Task: estimate the PET-OMAD-S (machine-learned potential) result for cubic Sc4Sb3As in No. 221 (remark: doubtful: differences from other cells or methods may come from unequal k-meshes, smearings or other settings).
Answer: mean coefficient of linear thermal expansion at T = 300 K 10.98 ppm/°C, Grüneisen γ(300 K) 1.437, heat capacity at constant pressure (300 K) 191.84 J/(mol K) and standard entropy at 298.15 K 279.92 J/(mol K)

Task: estimate the DFT (r2SCAN) result for Ca2MoSeO8 in I-4.
Answer: mean coefficient of linear thermal expansion at T = 300 K 12.12 ppm/°C, Grüneisen γ(300 K) 1.332, heat capacity at constant pressure (300 K) 224.8 J/(mol K) and standard entropy at 298.15 K 227.2 J/(mol K)

Q: What does PET-OMAD-S (machine-learned potential) give for Mg2PtAuSb2 in P-4m2?
A: The mean coefficient of linear thermal expansion at T = 300 K is 11.83 ppm/°C, the Grüneisen γ(300 K) is 1.565, the heat capacity at constant pressure (300 K) is 145.14 J/(mol K) and the standard entropy at 298.15 K is 224.94 J/(mol K).

Task: estimate the DFT (r2SCAN) result for geikielite (MgTiO3).
Answer: mean coefficient of linear thermal expansion at T = 300 K 7.621 ppm/°C, Grüneisen γ(300 K) 1.393, heat capacity at constant pressure (300 K) 91.45 J/(mol K) and standard entropy at 298.15 K 72.05 J/(mol K)
Experiment gives it a linear thermal expansion coefficient of 9.2 10⁻⁶/K (313 to 673 K, commercial dielectric ceramic grade), a heat capacity of 91.9 J/(mol K) (298 K) and a standard entropy of 74.6 J/(mol K) (geikelite, 298.15 K).

Task: estimate the DFT (r2SCAN) result for cubic intermetallic Ti3VRu4 in No. 229.
Answer: mean coefficient of linear thermal expansion at T = 300 K 6.642 ppm/°C, Grüneisen γ(300 K) 1.763, heat capacity at constant pressure (300 K) 187.36 J/(mol K) and standard entropy at 298.15 K 216.24 J/(mol K)

Q: What does DFT (LDA) give for body-centered cubic Mo?
A: The mean coefficient of linear thermal expansion at T = 300 K is 4.804 ppm/°C, the Grüneisen γ(300 K) is 1.621, the heat capacity at constant pressure (300 K) is 23.75 J/(mol K) and the standard entropy at 298.15 K is 28.59 J/(mol K).
Experiment gives Mo (Im-3m) a linear thermal expansion coefficient of 4.9 10⁻⁶/K (fiber), a Grüneisen parameter of 1.57 (293 K, from expansion), a heat capacity of 24.06 J/(mol K) (298 K) and a standard entropy of 28.67 J/(mol K) (298 K).

Task: estimate the PET-OMAD-S (machine-learned potential) result for rock salt LaP.
Answer: mean coefficient of linear thermal expansion at T = 300 K 17.10 ppm/°C, Grüneisen γ(300 K) 2.348, heat capacity at constant pressure (300 K) 49.64 J/(mol K) and standard entropy at 298.15 K 75.96 J/(mol K)
Experiment gives it a heat capacity of 44.36 J/(mol K) (single crystal, 300 K, relaxation calorimetry).

Task: estimate the DFT (PBEsol) result for L12 Ni3Sn in Pm-3m.
Answer: mean coefficient of linear thermal expansion at T = 300 K 11.69 ppm/°C, Grüneisen γ(300 K) 2.095, heat capacity at constant pressure (300 K) 97.04 J/(mol K) and standard entropy at 298.15 K 124.28 J/(mol K)
Experimentally, Ni3Sn (P63/mmc) has a heat capacity of 23.84 cal/(mol K) (300 K). Experimentally, Ni3Sn (β') has a standard entropy of 131.4 J/(mol K) (298 K).